PET-OMat-S (machine-learned potential) predicts that half-Heusler CoZrAs (remark: without LO-TO splitting) has a top zone-centre optical mode of 246 cm-1.
r2SCAN+D3(BJ) predicts that a sheet of α-mercury(II) iodide (2-layer-thick film) (remark: doubtful) has a separation of the outermost nuclei along the surface normal of 9.933 Å.
GW (G0W0@LDA) predicts that marcasite FeS2 (space group Pnnm) (at 10 GPa) (remark: doubtful: the step to a band edge, which was taken from another method's bands, may not hold here) has a computed bandgap of 0.65 eV.
PBEsol predicts that ZrMoN2 (space group P-6m2) has a density of electronic states g(E) within roughly 0.2 eV on either side of the Fermi level of 0.528 states/eV per atom, an average v<sub>F</sub> of 2.597 10⁵ m/s, a polycrystalline shear modulus in the Voigt-Reuss-Hill approximation of 136.4 GPa, a Hill-averaged Young's modulus of 355.9 GPa, a single-crystal elastic constant C11 of 487.8 GPa and a single-crystal elastic constant C12 of 200.0 GPa.
r2SCAN predicts that antiperovskite IrMn<sub>3</sub>N has a maximum local magnetic moment of 3.18 μ_B, a magnetisation μ<sub>0M</sub> of 0.00 T, a magnitude of the spin polarisation P at the Fermi energy of 0.0 % and a ferromagnetic stabilization energy relative to the lowest competing magnetic order of -235 meV per magnetic atom.
LDA force theorem predicts that tetragonal ReZnF<sub>6</sub> (space group P4/m, no. 83) (transition: Néel) has a force-theorem Weiss temperature of -469 K, a magnon bandwidth from the magnetic force theorem of 151 meV and a spin-wave velocity (magnetic force theorem) of 88.0 km/s.
HSE06 predicts that rhombohedral Cr<sub>5</sub>Cs<sub>12</sub>O<sub>16</sub>F<sub>7</sub> (space group R3, no. 146) has a maximum local magnetic moment of 2.43 μ_B and a magnetisation μ<sub>0M</sub> of 0.04 T.
r2SCAN predicts that Pb2YbCl6 (space group P21/m) (no spin) has a crystal density of 4.93 g/cc, a cohesion energy of 3.49 eV atom⁻¹ and a total density of states (TDOS) at E<sub>F</sub> of 0.537 per eV per atom.
r2SCAN gives LaPdSn (space group P63mc) an enthalpy of formation of -0.92 eV atom⁻¹.
PBEsol with the coupling to phonons gives cubic PbAgNa<sub>2</sub> (space group F-43m, no. 216) an electronic specific heat coefficient γ of 4.88 mJ/(mol K²).
LDA (VWN) gives hexagonal WSeTe (space group P-6m2, no. 187) a computed bandgap of 0.65 eV.
When VAl3 (I4/mmm) is measured, the formation enthalpy is -111 kJ/mol (at 298 K, by calorimetry). PET-OMAD-S (machine-learned potential) predicts that D022 vanadium trialuminide (space group I4/mmm, no. 139) has an enthalpy of formation of -0.27 eV atom⁻¹.
When SnSe (orthorhombic (GeS-type, Pnma)) is measured, the surface electron affinity is 4.03 eV ((100) face, photoemission plus optical absorption). PBEsol predicts that a (001)-oriented NaCl-type tin monoselenide surface (9.0 Å thick film) has a surface EA of 3.97 eV.
PBE gives rocksalt tantalum monocarbide (at 7.5 GPa) a density of electronic states g(E) within roughly 0.2 eV on either side of the Fermi level of 0.304 states/eV per atom and an average v<sub>F</sub> of 9.808 10⁵ m/s.
G0W0 with the Bethe-Salpeter equation (from r2SCAN) predicts that orthorhombic GaBF<sub>4</sub> (space group Pbcn, no. 60) has a lowest direct excitonic transition energy from G₀W₀ and the Bethe–Salpeter equation of 7.37 eV and a computed exciton binding energy included in the optical gap of 1.35 eV.
Experimentally, unstrained Ag (Fm-3m) has a band gap of 0 eV (a metal, no gap). revPBE predicts that fcc elemental silver (+0.75% equibiaxial strain in (001)) has a computed bandgap of 0.00 eV.
r2SCAN predicts that defect chalcopyrite HgGa2S4 (space group I-4) has a directionally averaged hole effective mass (harmonic mean) of 0.433 m_e.
When IrNb3 (Pm-3n) is measured, the Debye temperature is 409 K (polycrystal, calorimetric, low-temperature specific heat). PBEsol gives cubic IrNb<sub>3</sub> (space group Pm-3n, no. 223) a ν (Hill average) of 0.303, a polycrystalline longitudinal sound velocity of 5.740 km/s, a polycrystalline shear wave velocity of 3.051 km/s and a Debye temperature derived from elastic moduli of 397.3 K.
PBEsol gives tetragonal indium (space group I4/mmm, no. 139) (uniaxial [100] strain of +3%, laterally clamped) an average distance from each atom to its closest neighbor of 3.304 Å.
PET-OMAD-S (machine-learned potential) predicts that Ru2Ir (space group P-3m1) has a V/N of 13.6 Å³ per atom.
PBEsol predicts that TaHfCN (space group P4/mmm) has a bulk resistivity at room temperature of 15.2 μΩ-cm.
r2SCAN predicts that Li2AlBS4 (space group I-4) has a crystal density of 2.15 g/cc, a formation energy ΔE<sub>cp</sub> relative to the most competing phases of 28 meV/atom and a cohesion energy of 4.26 eV atom⁻¹.
isotropic Eliashberg theory in PBEsol predicts that rhombohedral ErNb<sub>4</sub>C<sub>5</sub> (space group No. 166) has an isotropic Migdal–Eliashberg critical temperature of 9.8 K.
HSE06 gives HfSiC2 (space group R3m) (+2.4% biaxial strain in the (0001) plane, other dimensions held) a computed minimum direct band gap of 2.208 eV.
PBE gives monoclinic Na<sub>2</sub>OHI (space group C2/m, no. 12) a magnetic moment of 0.00 Bohr magnetons per atom.
r2SCAN predicts that orthorhombic ordered Sn<sub>0.375</sub>Si<sub>0.625</sub> (space group Cmm2, no. 35) has a computed ε(lowest unoccupied) − ε(highest occupied) of 0.022 eV.
r2SCAN predicts that KIOF4 (space group P1) has a V/N of 17.5 Å³ per atom.
PBE+D3(BJ) gives a sheet of LaNbN2Cl2 (space group R3m) (1 layer) a cleaving energy of 0.28 J/m².
r2SCAN gives orthorhombic CrV<sub>3</sub>Si<sub>8</sub> (space group C222, no. 21) an enthalpy of formation of -0.37 eV atom⁻¹.
In the lab, AlP (F-43m) shows a density of 2.4 g/cm³ (cubic, 300 K) and a = 5.45 Å (zincblende, 298 K). PBEsol predicts that zinc-blende AlP (space group F-43m) has a crystal density of 2.355 g/cc, an average distance from each atom to its closest neighbor of 2.368 Å, a cell parameter a of 5.468 Å and an average nearest-neighbor distance at the 4-coordinate Al site of 2.368 Å.
phonons alone in r2SCAN, at 300 K predicts that KRh2Sb2 (space group I4/mmm) has a mean free path of conduction electrons at 300 K with the r2SCAN meta-GGA of 9.4 nm.
r2SCAN gives NaCuCdS2 (space group P3m1) (remark: without LO-TO splitting) a top zone-centre optical mode of 263 cm-1.